Task: estimate the HSE06 + spin-orbit coupling result for hole carriers in K4PdP2S8 (space group P-1, No. 2).
Answer: Seebeck coefficient at 600 K (doping 1e+18 per cm³) 750 μV/K, Seebeck coefficient at 600 K (doping 1e+19 per cm³) 551 μV/K, Seebeck coefficient at 600 K (doping 1e+20 per cm³) 354 μV/K and Seebeck coefficient at 600 K (doping 1e+21 per cm³) 162 μV/K

Task: estimate the r2SCAN+SOC result for cubic GeTe (space group Fm-3m).
Answer: volume 26.7 Å³ per atom
When it is measured, the volume is 26.81 Å³/atom (diffraction).

Q: What does r²SCAN give for KV2SbO8 (space group Pnma)?
A: The shear modulus is 26.1 GPa, the Young's modulus is 63.4 GPa, the Poisson ratio is 0.21, the density is 3.68 g/cm³, the hydrostatic bulk modulus is 32.1 GPa and the universal anisotropy index is 2.2.

Q: What does r²SCAN give for Rh2PtZn8 (space group Immm, No. 71)?
A: The width of hyperbolic range is 0.00 eV and the mean interband ε2 from 800 to 2500 nm is 37.